Computed values

crystal & space group & case & theory & remark & theoretical band gap [eV] & experimental value \\
\hline
LaWN3 & C2/c & - & r²SCAN & - & 2.72 & LaWN3 (R3c): band gap = 1.2 eV (powder) \\
ScKS$_2$ & R$\bar{3}$m & - & rSCAN & - & 2.12 & - \\
Na$_3$ScTi$_2$Se$_6$ & C2/m & - & HSE & - & 1.80 & - \\
Cu$_3$VSe$_3$Te & R3m & - & r²SCAN & - & 0.85 & - \\
Pd$_6$InBi & P4/mmm & - & HSE & - & 0.00 & - \\
monoclinic Li$_2$ZrO$_3$ & C2/c & - & HSE & - & 5.52 & smallest direct gap = 5.5 eV (powder, UV-vis diffuse reflectance) \\
Mg$_2$HfGeO$_6$ & R3 & - & HSE & - & 5.94 & - \\
U$_4$B$_3$C$_5$ & Pmm2 & under uniaxial strain of +1.2% in the [100] direction & SG4 & - & 0.00 & - \\
Fe$_2$Pt$_2$Pd$_5$(1 0 0) & C2/m & d$_{slab}$ = 8.2 Å & HSE & - & 0.00 & - \\
Tl$_2$Cu$_2$ThTe$_4$ & C2/m & - & HSE & - & 1.04 & - \\
TmScMn2C2 & P-4m2 & - & r²SCAN & 4f levels left out & 0.00 & - \\
Tl$_3$AsS$_4$ fangite & - & - & BEEF-vdW & - & 1.95 & band gap = 1.8 eV \\
InAlBi$_2$ & R3m & - & AM05 & - & 0.00 & - \\
Ti$_3$Cu$_5$ & Fmmm & - & r²SCAN & - & 0.00 & - \\
Hf2TaS5Te & Cm & sheet, 1 layer & rVV10 & - & 0.00 & - \\
Gd$_2$ReO$_5$ & I4/m & - & HSE & - & 2.06 & - \\